First-principles data

Hf2VAl (P4/mmm, no. 123) / r²SCAN / atomic volume 18.6 A^3/atom
Zr2Co2Pb (P4/mbm, no. 127), spin-paired calculation / r²SCAN / atomic volume 17.2 A^3/atom
Ta6Ni16Ga4Ge3 (I4/mmm) / r²SCAN / atomic volume 12.6 A^3/atom
ordered PbMgSnTe1.5Se1.5 (Pc, no. 7), m/n superlattice, m = 2, n = 2 / PET-OMat-S (machine-learned potential) / atomic volume 29.4 A^3/atom
NbFeRuAl (F-43m) / r²SCAN / atomic volume 13.7 A^3/atom
C12H9BrN2 (P-1, no. 2) / r2SCAN+rVV10 / atomic volume 10.3 A^3/atom; vs experimental value: volume 11.11 Å³/atom (293 K, diffraction)
TaAs2 (P6422) / LDA / atomic volume 16.1 A^3/atom
Cd4Cu2S5O (C2/m), at 10 GPa / GGA-PBEsol / atomic volume 16.0 A^3/atom
Y6SnSe4 (Cmcm) / r2SCAN+rVV10 / atomic volume 25.4 A^3/atom
BaSrAgBi (F-43m, no. 216), P = 4 GPa / HSE / atomic volume 31.7 A^3/atom
RbHBrF (Cm, no. 8) / r2SCAN+rVV10 / atomic volume 22.9 A^3/atom
ZrSi2O6 (C2, no. 5) / LDA / atomic volume 14.7 A^3/atom
La2PtRhP2 (P-6m2) / optB86b-vdW / atomic volume 20.7 A^3/atom
Ba3Cu2Zn2As4 (P-3m1, no. 164) / r2SCAN+rVV10 / atomic volume 24.3 A^3/atom
NbSeS (P-3m1, no. 164), P-3m1 atomic arrangement with 25% mixed pairs / r2SCAN+D3(BJ) / atomic volume 20.6 A^3/atom
CdGeN2 (I-4m2) / r²SCAN / atomic volume 20.4 A^3/atom
LiNdSb2 (P4/nmm, no. 129) / r²SCAN / atomic volume 25.8 A^3/atom
La2Pt4Ga3Ge (P-4m2, no. 115) / r²SCAN / atomic volume 19.5 A^3/atom
Ag4AuSn (C2/m, no. 12) / GGA-PBEsol / atomic volume 17.6 A^3/atom
Cr3Si (Pm-3n) / PET-OMat-S (machine-learned potential) / atomic volume 11.5 A^3/atom; vs experimental value: volume 11.81 Å³/atom (diffraction)
ordered Hf0.2Zr0.8C (I4/mmm, no. 139) / r²SCAN / atomic volume 13.0 A^3/atom
NaPS2 (C2/c, no. 15) / PET-MAD-S 1.6 (machine-learned potential) / atomic volume 21.8 A^3/atom
Gd0.5Y0.5TaO4 (C2/c), random alloy / r²SCAN / atomic volume 12.4 A^3/atom
Zr5Au4In (P4/mmm) / r²SCAN / atomic volume 20.1 A^3/atom
Pd2NiTe2 (Ibam) / MACE-MPA-0 (machine-learned potential) / atomic volume 18.7 A^3/atom
Au3Sn2Bi (P21/m) / r²SCAN / atomic volume 23.9 A^3/atom
BaCa2Ag2Sn2 (R-3m, no. 166) / r²SCAN / atomic volume 30.0 A^3/atom
SnBi2Sb (R-3m, no. 166) / r2SCAN+rVV10 / atomic volume 31.2 A^3/atom
NiCo2Ge2 (P3m1, no. 156) / HSE03 / atomic volume 12.5 A^3/atom
Sr2Pd6BAs (R-3m, no. 166) / r²SCAN / atomic volume 18.5 A^3/atom
YAlS3 (C2/c, no. 15) / r2SCAN+rVV10 / atomic volume 22.4 A^3/atom
K7NbP4 (Pmn2_1, no. 31) / r2SCAN+rVV10 / atomic volume 29.7 A^3/atom